Experimental results

composition & method & unit-cell volume [Å³] \\
\hline
Ba2MnMoO6 (Fm-3m, 40 atoms per cell, diffraction) & experiment & 544.9 \\
MgNiGe (Pnma, 12 atoms per cell, 293 K, diffraction) & experiment & 183 \\
Ga2S3 (P61, Z = 6, diffraction structure determination) & experiment & 636.9 \\
CaLu2S4 (Pnma, Z = 4, diffraction) & experiment & 633.4 \\
Sr2WO5 (Pna21, 32 atoms per cell, single crystal, single-crystal X-ray diffraction) & experiment & 436.9 \\
C10H14MnN4O8 (P-1, Z = 1, 100 K, diffraction) & experiment & 355.9 \\
ZrSe4Cl6 (P42/ncm, Z = 4, diffraction) & experiment & 1236 \\
RhSb3 (CoAs3 type, Im-3, Z = 8) & experiment & 786.9 \\